Calculations on LiTlNd2Mo4O16 (C2/c) with DFT (r2SCAN) yield a C11 of 82.4 GPa, a C12 of 36.2 GPa, a C13 of 27.9 GPa, a C22 of 110 GPa, a C23 of 36.3 GPa and a C33 of 89.0 GPa.

With DFT (r2SCAN), we obtain for La5Si3O (I4/mcm) a DOS at the Fermi level of 0.68 per eV per atom.

Calculations on the R3m InSe (0001)/P-6c2 BaTiSi3O9 (0001) interface with r2SCAN+rVV10 with HSE06 band edges yield a band offset VBM(film) − VBM(substrate) of 2.48 eV and a band offset CBM(film) − CBM(substrate) of -1.47 eV.

Calculations on Ba2AgSn3 (Fmmm) with DFT (r2SCAN) yield an EFG tensor eigenvalue Vzz for Ag of 10.4 ×10²¹ V/m² and an asymmetry parameter of the electric field gradient at Ag of 0.03.

With DFT (r2SCAN), we obtain for CuCo2Se2 (P-4m2) a density of 6.46 g cm⁻³, a formation energy with respect to competing phases of 199 meV atom⁻¹, an E_coh per atom of 3.73 eV/atom and a N(EF) of 0.55 per eV per atom.

With hybrid DFT (HSE06), we obtain for an interstitial fluorine atom in melt-quenched amorphous O-In (40 at.% In, balance O) (site-averaged) (remark: this method missed its lab check; a learned potential made the glass; often inside a band) a vertical level position in the gap measured from EV, charge change 0 to -1 of 2.79 eV and a vertical transition level (0 → -1), depth below the conduction band minimum of -0.69 eV.

With DFT (r2SCAN), we obtain for Cs2TlTiOF5 (I4mm) an E(VB) − E(VB−1) of 0.75 eV.

Calculations on fluorine substituting for oxygen in AgCu3O2 (R-3m) with hybrid DFT (HSE06) yield a (1-/1+) transition level above the valence band of 1.23 eV and a (1-/1+) transition level below the conduction band of 0.72 eV.

With DFT (r2SCAN), we obtain for La2ZrCo9 (R-3m) a mean atomic volume of 14.9 Å³/atom.

Calculations on CrCoRuGe (F-43m) with r2SCAN+SOC yield a magnetic polarization J (spin only) of 0.70 T.

Calculations on melt-quenched amorphous Nb0.55Si0.45O2.27 with r2SCAN with HSE06's shift (remark: a learned potential made the glass) yield a calculated optical gap E_opt from Tauc extrapolation of 4.461 eV and a refractive index (633 nm) of 1.819.

With DFT-PBEsol, we obtain for RbNaMgO2 (C2/c) (remark: without LO-TO splitting) a highest-frequency Γ mode without LO–TO splitting of 556 cm^-1.

Calculations on Rb2NaUBr6 (P21/c) with r2SCAN+U yield a per-atom electron population of the occupied Rb(4p) states of 6.0, a mean energy of the filled rubidium 4p states measured from the valence band edge of -11.37 eV, a per-atom electron population of the occupied U(6d) states of 1.7, a per-atom electron population of the occupied U(5f) states of 3.2, a mean energy of the filled uranium 5f states measured from the valence band edge of -0.10 eV and a per-atom electron population of the occupied Br(4p) states of 5.5.

Calculations on Cs3KNp2Se6 (C2/m) with hybrid DFT (HSE06) yield a calculated minimum direct band gap of 1.76 eV.

Calculations on Y6BiSe5 (C2/m) with r2SCAN+rVV10 yield an unscreened Drude ħω_p of 3.77 eV, a lowest unscreened intraband plasma energy over electric-field directions of 3.34 eV, a lowest-energy plasmon of 16.64 eV, a −Re(ε)/Im(ε) at a wavelength of 633 nm of 0.53, an αs (opaque sample) of 46 % and a fraction of daylight transmitted by a 10-nm-thick film of 72 %.

Calculations on Na3IrCl7 (Cm) with r2SCAN+rVV10 yield a Weiss temperature θW of -0.62 K.

Calculations on chalcopyrite cadmium germanium arsenide (biaxially strained by -1.2% in the (100) plane) with PET-OMat-S (machine-learned potential) yield a mean atomic volume of 26.1 Å³/atom.

Calculations on amorphous As27In15S58 with r2SCAN+rVV10 (remark: a learned potential made the glass) yield an ion-clamped dielectric constant of 6.80 and an ε_static of 14.2.

Calculations on SrPbHgO2ICl (Cm) with hybrid DFT (HSE06) (remark: without LO-TO splitting) yield a highest-frequency Γ mode without LO–TO splitting of 575 cm^-1.

Calculations on BiNO2F6 (Cmmm) (under 1.5 GPa pressure) with HSE06+BSE yield a binding energy E_bind of the lowest momentum-direct exciton of 3.062 eV and an optical gap (lowest bright exciton) of 2.895 eV.

With r2SCAN+rVV10, we obtain for a (10-14)-oriented surface of NaHoSe2 (R-3m) (outermost layer NaHoSe2, subsurface NaHoSe2) a vertical relaxation of surface selenium (negative towards the centre of the slab) of 0.05 Å, a vertical relaxation of surface sodium (negative towards the centre of the slab) of 0.02 Å and a vertical relaxation of surface holmium (negative towards the centre of the slab) of -0.20 Å.

Calculations on Ca2SnBr6 (P-31m) with r2SCAN+rVV10 yield a one-dimensional r.m.s. amplitude of vibration of calcium atoms at 0 K of 0.059 Å, a one-dimensional r.m.s. amplitude of vibration of tin atoms at 0 K of 0.050 Å and a one-dimensional r.m.s. amplitude of vibration of bromine atoms at 0 K of 0.055 Å.

With DFT (r2SCAN), we obtain for Ca2RhCu (P21/m) a real part of the relative permittivity at 633 nm of -2.2 and an optical dielectric constant (imaginary part, 633 nm) of 14.

With r2SCAN+rVV10, we obtain for Sr2PdSb3 (Pmm2) a N(EF) including spin-orbit coupling of 0.32 per eV per atom.

Calculations on ErMnO3 (Pnma) with hybrid DFT (HSE06) yield a heat of formation of -2.87 eV/atom.

Calculations on V3Ir4Zn (P4/mmm) with DFT (r2SCAN) yield a slope of ln(magnetic moment) vs. ln(volume) of 3.86 and a modulus of hydrostatic compression of 253 GPa.

Calculations on CsTl2SbBr6 (R3) with hybrid DFT (HSE06) yield a calculated minimum direct band gap of 3.55 eV, a calculated band gap including spin-orbit coupling of 3.16 eV and a calculated direct band gap with SOC of 3.23 eV.

Calculations on dolomite CaMg(CO3)2 (R-3) with MS2 yield a rigidity modulus μ of the isotropic aggregate of 47.3 GPa, a tensile modulus (isotropic) of 122 GPa, a Poisson coefficient ν in the isotropic approximation of 0.290, an elastic stiffness c11 of 210 GPa, an elastic stiffness c12 of 69.4 GPa and an elastic stiffness c13 of 60.6 GPa. When it is measured, the shear modulus is 45.7 GPa (295 K, Voigt-Reuss-Hill average of measured elastic constants), the Young's modulus is 116.6 GPa (dolomite), the Poisson's ratio is 0.295 (dolomite), the C11 is 205 GPa (dolomite, 298 K), the C12 is 71 GPa (dolomite) and the C13 is 57.4 GPa (ultrasonic).

With r2SCAN+rVV10, we obtain for LiOH (P4/nmm) a mean Bader effective charge QB of Li of 0.89 e, a mean Bader effective charge QB of O of -1.43 e and a mean Bader effective charge QB of H of 0.55 e.

With r2SCAN+SOC, we obtain for CaLu2S4 (Pnma) a valence-band spin splitting of 0.00 meV, a valence-band spin-splitting coefficient α of 0.00 eV Å, a conduction band spin-splitting energy of 0.00 meV and a spin-splitting parameter α of the conduction band of 0.00 eV Å.

With r2SCAN+U+rVV10, we obtain for KLiFeBr5 (C2/c) a mean atomic volume of 30.4 Å³/atom.

With r2SCAN with HSE06 band edges, we obtain for phosphorus substituting for silicon in kesterite Ag2ZnSiSe4 a zero-phonon line for hole capture in charge state 0 of 1.42 eV, a dFC (hole capture, initial charge state 0) of 0.38 eV, an average phonon energy for hole capture in charge state 0 of 21 meV, a lower limit on the Huang–Rhys factor for hole capture by a center of charge 0 of 17.8, a crossing-point barrier for nonradiative multiphonon hole capture by the center in charge state 0 of 0.71 eV and a luminescence peak if a centre of charge 0 captures a hole radiatively of 1.04 eV.